crystal & symmetry & case & theory & remark & V/N [Å³ per atom] & measured \\
\hline
zinc-blende GaAs & F-43m, #216 & ε$_{biax}$ = +3% in the (001) plane & LAK & - & 24.7 & unstrained GaAs (F-43m): volume 22.59 Å³/atom (diffraction) \\
tetragonal RbCuF$_4$ & I4/mcm, #140 & - & r2SCAN & - & 14.4 & - \\
tetragonal Na$_2$HgO$_2$ & I4/mmm, #139 & ε$_{biax}$ = -1.5% in the (001) plane & PET-OMat-S (machine-learned potential) & - & 15.7 & unstrained Na2HgO2 (I4/mmm): volume 15.49 Å³/atom (diffraction) \\
rhombohedral GeBiSbS$_4$ & R3m, #160 & - & rev-vdW-DF2 & - & 23.9 & - \\
orthorhombic Ba$_2$NbO$_3$N & Imm2, #44 & - & r2SCAN & - & 16.6 & - \\
cubic Rb$_2$S & - & - & PBEsol & - & 37.7 & volume 37.31 Å³/atom (diffraction) \\
tetragonal Sc$_2$SeN & P4/mmm, #123 & - & PBEsol & - & 15.5 & - \\
YHS & P-6m2 & - & r2SCAN+D4 & - & 15.0 & - \\
La6CuZn & P4/mmm & - & PBEsol & - & 28.8 & - \\
tetragonal Cs$_2$MgFeO$_4$ & I-4, #82 & - & r2SCAN+U & - & 18.2 & - \\
tetragonal Ca$_2$Bi & I4/mmm, #139 & - & PET-OMAD-S (machine-learned potential) & - & 32.0 & volume 30.71 Å³/atom (diffraction) \\
orthorhombic RaTeI & Pma2, #28 & - & r2SCAN+rVV10 & - & 41.9 & - \\
HgVAsO6 & P3 & - & r2SCAN+rVV10 & - & 11.4 & - \\
cubic HfNiGe & F-43m, #216 & ε$_{biax}$ = -1.2% in the (001) plane & r2SCAN & - & 16.2 & - \\
cubic ordered Mg$_{0.5}$Cd$_{0.5}$Ag & Fm-3m, #225 & - & PBEsol & - & 17.9 & volume 18.29 Å³/atom (diffraction) \\
tetragonal ScYN$_2$ & P4/nmm, #129 & - & r2SCAN & - & 13.2 & - \\
cubic TiCo$_7$ & Fm-3m, #225 & - & r2SCAN & - & 11.3 & - \\
hexagonal Re$_3$Ni$_3$B$_2$P & P-62m, #189 & - & r2SCAN & - & 10.6 & - \\
rhombohedral HfGeN$_2$ & R3m, #160 & - & PET-OMat-S (machine-learned potential) & doubtful: it relaxed to a cell whose proportions differ from the given one's by over 8% & 13.4 & - \\
orthorhombic Ag$_3$Co$_2$F$_7$ & Fmm2, #42 & - & r2SCAN+U & - & 13.4 & - \\
trigonal LiCo$_2$F$_6$ & P312, #149 & - & r2SCAN+U & - & 10.4 & - \\
LiOCN & R3m & - & r2SCAN+D4 & - & 10.6 & - \\
CaPtSi & Pnma & - & r2SCAN & - & 18.6 & - \\
monoclinic CsLuI$_4$ & P2/c, #13 & - & HSEsol & - & 49.8 & - \\
orthorhombic BaSr$_2$S$_4$ & Immm, #71 & - & r2SCAN & - & 28.9 & - \\
hexagonal ordered Si$_{0.5}$Ge$_{0.5}$ & P-6m2, #187 & - & r2SCAN & - & 21.3 & - \\
monoclinic NaAuO$_2$ & C2/m, #12 & - & HSE06 & - & 13.6 & - \\
orthorhombic CO$_2$ & Ima2, #46 & ε$_{biax}$ = +1% in the (010) plane & MACE-MPA-0 (machine-learned potential) & - & 9.7 & unstrained CO2 (Pa-3): volume 14.82 Å³/atom (150 K, diffraction) \\
orthorhombic KPtGe & Pnma, #62 & - & r2SCAN & - & 21.1 & - \\
orthorhombic CsTl$_3$I$_4$ & Cmmm, #65 & - & r2SCAN+rVV10 & - & 45.5 & - \\
gamma-TiAl & - & external pressure of 20 GPa & MACE-MPA-0 (machine-learned potential) & - & 14.3 & - \\
cubic LaH$_3$ & Fm-3m, #225 & - & LDA & - & 10.2 & - \\